Computed values

PBE gives Al$_{2}$IrRh in P4/mmm (keeping the RhNiAl$_{2}$ lattice) an electronic density of states near the Fermi level (within about 0.2 eV) of 0.254 states/eV per atom and an average v$_{F}$ of 4.649 10⁵ m/s.
In the lab, In6O12W (R-3) shows a volume of 12.19 Å³/atom (diffraction). r2SCAN gives In$_{6}$O$_{12}$W in R-3 a V/N of 12 Å^3/atom.
r2SCAN gives LaOs3BeB in P6_3/mmc, hexagonal a ΔH$_{f}$ of -0.1 eV per atom.
r2SCAN predicts that Be$_{4}$KLaN$_{4}$ in P4/mcc has a mass per unit volume of 3.77 g cm⁻³, a decomposition energy ΔE$_{d}$ (compound minus competing phases) of 54 meV per atom and an atomization energy per atom of 5.03 eV per atom.
PBE predicts that dolomite CaMgC2O6 in R-3 (-2% biaxial strain in the (0001) plane) has a calculated direct gap E$_{g}$,dir of 5.450 eV.
In experiments on SrCoO3 (Pm-3m), the net moment is 0.5 μB/atom (on a bulk sample). In experiments on SrCoO3 (cubic perovskite, Pm-3m), the ordered moment is 2.5 μB (single crystal, for Co, high-pressure synthesis). r²SCAN+U gives 2H-strontium cobaltite (remark: the magnetic order is undecided) a maximum on-site magnetic moment of 0.96 μB, a μ$_{0M}$ of 0.20 T and an energy of the lowest non-ferromagnetic order relative to the ferromagnetic state of 0.0 meV per magnetic atom.
In the lab, In0.5Ga0.5N (alloy, wurtzite, P63mc) shows a band gap of 1.75 eV (film, 295 K, optical absorption). PBE0@PBE predicts that InGaN2 in Pmn21 (-2% biaxial strain in the (001) plane) has a calculated band gap E$_{g}$ of 2.0 eV.
As measured, unstrained CdS (F-43m) has a volume of 24.81 Å³/atom (diffraction). PET-MAD-S 1.6 (machine-learned potential) predicts that zinc-blende cadmium sulfide (-1.5% (111) biaxial strain) has a V/N of 25 Å^3/atom.
PBEsol predicts that Ba$_{2}$Cl$_{3}$F in Pn-3m has an ε$_{∞}$ (isotropic average) of 2.881, a directionally averaged long-wavelength refractive index of 1.697 and a double refraction (n$_{e}$ − n$_{o}$) of 0.000.
r2SCAN gives LuRh$_{2}$Sc in Fm-3m a V/N of 18 Å^3/atom.
Experiment gives ZnSe (F-43m) a volume of 22.55 Å³/atom (diffraction). PBEsol gives zinc-blende ZnSe in F-43m a V/N of 22 Å^3/atom.
When unstrained SnSe2 (P-3m1) is measured, the volume is 25.74 Å³/atom (diffraction). PET-OMat-S+D3(BJ) (machine-learned potential) predicts that 1T-tin diselenide (+0.75% uniaxial deformation along [11-20]) has a V/N of 26 Å^3/atom.
In experiments on CaSe (Fm-3m) at ambient pressure, the density is 3.82 g/cm³. In experiments on CaSe (rocksalt, Fm-3m) at ambient pressure, a = 5.91 Å. PBEsol predicts that rock-salt CaSe in Fm-3m (at 4 GPa) has a unit-cell parameter a of 5.746 Å, a mass per unit volume of 4.168 g cm⁻³, an average distance from each atom to its closest neighbor of 2.873 Å, a shortest Ca–X distance (X in the first shell) of 2.873 Å, a first-shell Ca bond distance (max.) of 2.873 Å and a volumetric strain of -6.481 %.
rev-vdW-DF2 gives AuBrCl$_{2}$ in C222$_{1}$ a V/N of 28 Å^3/atom.
r2SCAN predicts that H$_{2}$LiPd in R-3m has a mass per unit volume of 5.68 g cm⁻³, an atomization energy per atom of 2.86 eV per atom and a density of states at the Fermi level of 0.148 per eV per atom.
PBEsol gives Rh$_{3}$Tc in P-3m1 a phonon-limited resistivity along the most conductive direction at room temperature of 8.32 μΩ-cm, an electrical resistivity anisotropy ratio (max/min) of 2.12, a phonon-limited electrical resistivity at 77 K from the Ziman formula of 1.18 μΩ-cm, a phonon-limited (1/ρ)(dρ/dT) at room temperature of 0.376 % per K, a Drude scattering time τ at room temperature of 9.6 fs and a plasma frequency (PBEsol) of 7.10 eV.